PBEsol run on β-Sn [I41/amd], +2% biaxial strain in the (001) plane, other dimensions held finished: mean distance to the nearest neighbour = 3.076 Å, shortest distance from Sn to its first shell of neighbours = 3.076 Å, longest distance from Sn to its first shell of neighbours = 3.162 Å
PBE run on AlB2-type titanium diboride [P6/mmm, no. 191] finished: lowest optical phonon at the zone centre (negative if imaginary) = 510.6 cm⁻¹
GW (G₀W₀@PBE) run on zinc-blende AlP [F-43m], +2.4% biaxial strain in the (001) plane, other dimensions held finished: theoretical smallest direct gap = 3.708 eV [observed: unstrained AlP (zincblende, F-43m): smallest direct gap 3.63 eV (at zone centre, extrapolated to 0 K)]
r2SCAN+U run on K3Mg2Ti2F13 [I4/mmm] finished: volume = 12.7 Å³ per atom
r2SCAN+rVV10 run on antifluorite dipotassium telluride finished: density = 2.55 g/cm³, energy above competing phases = -159 meV/atom, cohesive energy = 2.65 eV/atom [observed: density 2.52 g/cm³ (fluorite, pycnometric), cohesive energy 2.52 eV per atom (heats of formation)]
PBEsol run on face-centered cubic elemental rhodium finished: density of states within about 0.4 eV of the Fermi level = 1.349 states/eV per atom, shear modulus (Hill average) = 174.2 GPa, Young's modulus (Hill average) = 437.0 GPa, elastic constant C11 = 472.1 GPa, elastic constant C12 = 208.5 GPa, elastic constant C44 = 209.9 GPa [observed: shear modulus 153 GPa, Young's modulus 372 GPa (fcc), C11 413 GPa (fcc, 300 K), C12 194 GPa (fcc, 300 K), C44 184 GPa (single crystal)]
PBE run on tetragonal TiAl3 (titanium trialuminide) [P4/mmm, no. 123] finished: density of states within about 0.2 eV of the Fermi level = 0.763 states/eV per atom
r²SCAN run on TaNb3AsP3 [Cm] finished: density = 7.997 g/cm³, mean distance to the nearest neighbour = 2.545 Å, lattice constant a = 12.00 Å, lattice constant b = 3.353 Å, lattice constant c = 6.751 Å, β of the conventional cell = 106.3 °
LDA run on rhombohedral BiSnSbTe4 [R3m, no. 160], sheet, 2 layers thick finished: cleavage energy = 0.36 J/m²
HSE06@PBE run on orthorhombic Al3PN2 [Cmc2_1, no. 36] finished: theoretical band gap = 3.46 eV
PBEsol run on cubic Pt2Sc [Fd-3m, no. 227] finished: lowest optical phonon at the zone centre (negative if imaginary) = -58.46 cm⁻¹
PET-OMAD-S (machine-learned potential) run on tetragonal ZrHf7C8 [P4/mmm, no. 123], neutral Vac_C (site 2 of 4), 32-atom host supercell, chemical potentials taken from the elemental phases finished: formation energy = 1.56 eV
HSE06@PBE run on C [Fd-3m] finished: theoretical smallest direct gap = 6.951 eV [observed: smallest direct gap 7.4 eV (diamond, 298 K)]
HSE06 run on cubic perovskite sodium magnesium trifluoride finished: volume = 11.9 Å³ per atom [observed: NaMgF3 (Pnma): volume 11.20 Å³/atom (175 K, diffraction)]
PBE run on hexagonal NaOH (caustic soda) [P6_3/m, no. 176] finished: density = 1.48 g/cm³, energy above competing phases = 27 meV/atom, cohesive energy = 3.45 eV/atom [observed: NaOH (Cmcm): density 2.03 g/cm³, cohesive energy 999.75 kJ/mol (enthalpy of atomisation at 298.15 K)]
rev-vdW-DF2 run on rhombohedral Ga2MgTe2 [R-3m, no. 166] finished: formation energy = -0.32 eV per atom